DFT results

Ti5CuSb2 (I4/mcm) | r2SCAN | volume: 17 Å³ per atom
ScAl2N3 (P3m1), at 16 GPa | r2SCAN | volume: 11 Å³ per atom
Sc3Ni7Cu2 (R-3m) | r2SCAN | volume: 13 Å³ per atom
Zr2Nb2Zn (I4/mmm) | r2SCAN | volume: 19 Å³ per atom
rock-salt TiN (Fm-3m), -2% biaxial strain in the (111) plane | SCAN+rVV10 | volume: 9 Å³ per atom [experimental value: unstrained TiN (Fm-3m): volume = 9.51 Å³/atom (diffraction)]
Cs3MoO3H3 (R3), +1% [1-100] uniaxial strain | HSE06 | volume: 21 Å³ per atom
ordered Mg0.5Cd0.25Zn0.25Te0.75Se0.25 (Pmm2) | PBEsol | volume: 30 Å³ per atom
CuSb (P63/mmc) | r2SCAN | volume: 19 Å³ per atom